{"compound": "W7MoSe16", "space_group": "P-6m2", "method": "r2SCAN+rVV10", "formation energy from the elements [eV per atom]": -0.6}
{"compound": "PbSi3", "space_group": "P3m1", "system": "on the lattice of SnSi3", "method": "TASK", "N(E) within ~0.2 eV of E_F [states/eV per atom]": 0.092}
{"compound": "Cr1 Mg1 O4", "space_group": "C2/m", "system": "at 300 K", "method": "r2SCAN", "a-axis lattice thermal conductivity [W/(m·K)]": 1.7, "LTC along the b-axis [W/(m·K)]": 1.4, "lattice part of the thermal conductivity along c [W/(m·K)]": 1.8}
{"compound": "CaF2", "space_group": "Fm-3m", "system": "vacancy of Ca next to a vacancy of Ca", "method": "PBE0", "remark": "the host may rearrange around v_Ca–v_Ca(-1); the host may rearrange around v_Ca–v_Ca(-2)", "double acceptor level (-1/-2) above E_v [eV]": 2.16}
{"compound": "Ag(001) on Si3N4(0001) (β-silicon nitride structure)", "method": "r2SCAN+rVV10 with HSE06 band edges", "E_c − E_F at the interface [eV]": 3.84}
{"compound": "Li8 Nb7 O24 Ta1", "space_group": "R3", "method": "r2SCAN", "a-axis thermal pressure coefficient at 300 K [MPa/K]": 4.4, "thermal pressure slope ∂P_th/∂T along b at 300 K [MPa/K]": 4.4, "thermal pressure coefficient along the c axis at 300 K [MPa/K]": 3.0}
{"compound": "Cr2 Sc1 Te4", "space_group": "C2/m", "method": "r2SCAN+rVV10", "Fermi-level DOS including spin-orbit effects [per eV per atom]": 0.36}
{"compound": "B2 C8 Hg1 N8", "space_group": "P-3m1", "system": "at 1.5 GPa", "method": "HSE06+D3", "length of lattice vector a [Å]": 7.676, "cell parameter along the c axis [Å]": 5.803, "crystal density [g/cm^3]": 2.414, "mean nearest-neighbour (NN) spacing [Å]": 1.256, "shortest bond length from C to its first coordination sphere [Å]": 1.148, "maximum first-shell bond length around carbon [Å]": 1.151, "lab value": "B2 C8 Hg1 N8 (P-3m1) at ambient pressure: a = 7.817, c = 6.017 Å"}
{"compound": "Al1 Ge1 Ni6", "space_group": "P4/mmm", "method": "r2SCAN", "main component V_zz of the EFG tensor at Al [×10²¹ V/m²]": -0.04, "main component V_zz of the EFG tensor at Ge [×10²¹ V/m²]": 0.60, "EFG asymmetry parameter η at the Ge site": 0.00, "magnitude of C_Q(Ge) [MHz]": 2.82, "highest NQR transition frequency for Ge [MHz]": 0.471}
{"compound": "W2Se3S", "space_group": "P-6m2", "method": "r2SCAN+rVV10", "mean linear expansion coefficient α at 100 K [×10⁻⁶ K⁻¹]": 5.0, "mean linear expansion coefficient α at 200 K [×10⁻⁶ K⁻¹]": 6.9, "mean linear expansion coefficient α at 300 K [×10⁻⁶ K⁻¹]": 7.4, "mean linear expansion coefficient α at 400 K [×10⁻⁶ K⁻¹]": 7.6, "mean linear expansion coefficient α at 500 K [×10⁻⁶ K⁻¹]": 7.7, "mean linear expansion coefficient α at 700 K [×10⁻⁶ K⁻¹]": 7.8}
{"compound": "Ba1 Mo3 O10", "space_group": "P2_1/c", "system": "point defect Va_Ba, in the growth that favours it most", "method": "r2SCAN with HSE06 band edges", "defect formation energy E^f for a mid-gap Fermi level [eV]": 2.82}
{"compound": "Ag2 Ba1 S4 V1", "space_group": "I222", "system": "(011) surface plane, top layer a half layer of Ba, then S", "method": "r2SCAN", "local magnetic moment of the topmost V atoms [Bohr magnetons]": 0.92}
{"compound": "Ni7As2Te", "space_group": "I4/mmm", "method": "r2SCAN", "unscreened Drude ħω_p [eV]": 4.30, "minimum unscreened ħω_p over polarizations [eV]": 1.96, "energy of the lowest-lying plasmon [eV]": 20.88, "−ε_1/ε_2 at 633 nm": 0.21, "solar absorptance α_s (opaque) [%]": 42, "visible transmittance T_vis at a film thickness of 10 nm [%]": 34}
{"compound": "Mg1 Te2 Zn1", "space_group": "P-4m2", "system": "-1.5% biaxial strain in the (001) plane", "method": "r2SCAN+D4", "static k value": 9}
{"compound": "Be2 P4 Si1 Sn1", "space_group": "I-4", "system": "(001) surface plane, top layer a half layer of BeSn, then 2 P, from the bulk band edges", "method": "r2SCAN", "surface IP [eV]": 5.0}
{"compound": "Li2 Mn2 O12 S3", "space_group": "Pbcn", "method": "r2SCAN+U", "net magnetization [Bohr magnetons per atom]": 0.0}
{"compound": "Bi1 Ga1 Pd2 Ti2", "space_group": "I-42d", "method": "r2SCAN", "electron occupation of the 3d subshell per titanium atom": 2.8, "band center ε_3d − E_VBM of occupied Ti states [eV]": -1.60, "electron occupation of the 4d subshell per palladium atom": 9.2, "band center ε_4d − E_VBM of occupied Pd states [eV]": -4.02, "electron occupation of the 4s subshell per gallium atom": 1.3, "band center ε_4s − E_VBM of occupied Ga states [eV]": -6.28}
{"compound": "cubic SrTiO3", "space_group": "Pm-3m", "system": "+4.5% shear strain between [001] and [110]", "method": "r2SCAN", "remark": "doubtful: two programs disagree under PBEsol", "R(589 nm) [%]": 19.08, "optical constant k at λ = 193 nm": 0.807}
{"compound": "Cd5OS4", "space_group": "I-4m2", "system": "holes", "method": "r2SCAN + SOC", "remark": "The undoped crystal's own electrons and holes change the coefficient by 10 μV/K or more up to 10¹⁸ per cm³ at 900 K, and the second set's often at heavier doping and lower temperature too. Those values hang on the gap, and on giving electrons and holes the same relaxation time. r2SCAN usually makes a gap too narrow", "Seebeck coefficient at 300 K and a carrier concentration of 1e+18 cm⁻³ [uV/K]": 639, "Seebeck coefficient at 300 K and a carrier concentration of 1e+19 cm⁻³ [uV/K]": 441, "Seebeck coefficient at 300 K and a carrier concentration of 1e+20 cm⁻³ [uV/K]": 246, "Seebeck coefficient at 300 K and a carrier concentration of 1e+21 cm⁻³ [uV/K]": 74}
{"compound": "N1 O6 Ta3", "space_group": "Cm", "system": "hole carriers", "method": "HSE06 + SOC", "Seebeck coefficient at 900 K and a carrier concentration of 1e+18 cm⁻³ [uV/K]": 741, "Seebeck coefficient at 900 K and a carrier concentration of 1e+19 cm⁻³ [uV/K]": 542, "Seebeck coefficient at 900 K and a carrier concentration of 1e+20 cm⁻³ [uV/K]": 344, "Seebeck coefficient at 900 K and a carrier concentration of 1e+21 cm⁻³ [uV/K]": 145}
{"compound": "Cr7 N32 U1 Zn24", "space_group": "Cm", "system": "(010) surface plane, no spin", "method": "r2SCAN", "surface formation energy [J/m^2]": 2.2}
{"compound": "Ag3 C2 O8", "space_group": "P2_1/c", "method": "HSE06", "calculated minimum vertical gap between the valence and conduction bands [eV]": 1.22}
{"compound": "amorphous zirconium barium oxynitride (Ba/(Zr+Ba) = 0.1, N/(N+O) = 0.4)", "method": "r2SCAN+rVV10", "remark": "a learned potential made the glass", "harmonic c_V at 500 K [J/g·K]": 0.483, "harmonic c_V at 600 K [J/g·K]": 0.498}
{"compound": "La2Pd4Al5", "space_group": "Fmmm", "method": "r2SCAN", "mean net atomic charge of La from Bader analysis [e]": 1.52, "mean net atomic charge of Pd from Bader analysis [e]": -2.08, "mean net atomic charge of Al from Bader analysis [e]": 1.05}
{"compound": "a-Ti0.72Zr0.28O2", "method": "r2SCAN", "remark": "a learned potential made the glass", "DC dielectric constant": 26.7}
{"compound": "Hf3 Ni2 Sc1", "space_group": "Pmc2_1", "method": "r2SCAN", "unscreened Drude ħω_p [eV]": 2.44, "minimum unscreened ħω_p over polarizations [eV]": 1.66, "energy of the lowest-lying plasmon [eV]": 16.08, "solar absorptance α_s (opaque) [%]": 47, "visible transmittance T_vis at a film thickness of 10 nm [%]": 28, "energy width ΔE of the hyperbolic window [eV]": 0.00}
{"compound": "Cu1 Pd1 Zn3", "space_group": "Pnma", "method": "r2SCAN", "volume-normalised absorption cross-section of a small spherical particle in water over 400–700 nm [μm²/μm³]": 26, "volume-normalised absorption cross-section of a small spherical particle in water over 700–1350 nm [μm²/μm³]": 1.6}
{"compound": "Rb2CuCr4O14·2H2O", "space_group": "P-1", "method": "HSE06", "calculated band gap E_g [eV]": 3.7}
{"compound": "monoclinic Ni3Sn4(001) deposited on tetragonal InGaP2(001) [zincblende (100)]", "method": "r2SCAN+rVV10", "minimum interfacial distance [Å]": 2.32, "potential step due to the interface dipole [eV]": -0.0913}
{"compound": "eringaite (Ca3Sc2Si3O12)", "method": "r2SCAN+U ΔSCF, scaled to measurement", "predicted lowest Ce³⁺ 4f → 5d excitation energy [eV]": 2.68}
{"compound": "Fe1 Ir1 Pt6", "space_group": "I4/mmm", "system": "+2% biaxial strain in the (001) plane, other dimensions held", "method": "PET-OMat-S (machine-learned potential)", "strain energy E_s [meV per atom]": 15.36, "average in-plane normal stress (+ tensile, − compressive) [GPa]": 8.478}
{"compound": "cubic Cs3Sb", "space_group": "Fm-3m", "method": "r2SCAN+rVV10 shifted to the HSE06 gap", "direct optical absorption coefficient α at λ = 589 nm [per μm]": 12, "ideal solar cell efficiency for a 0.5 μm thick absorber with direct absorption only [%]": 22.2}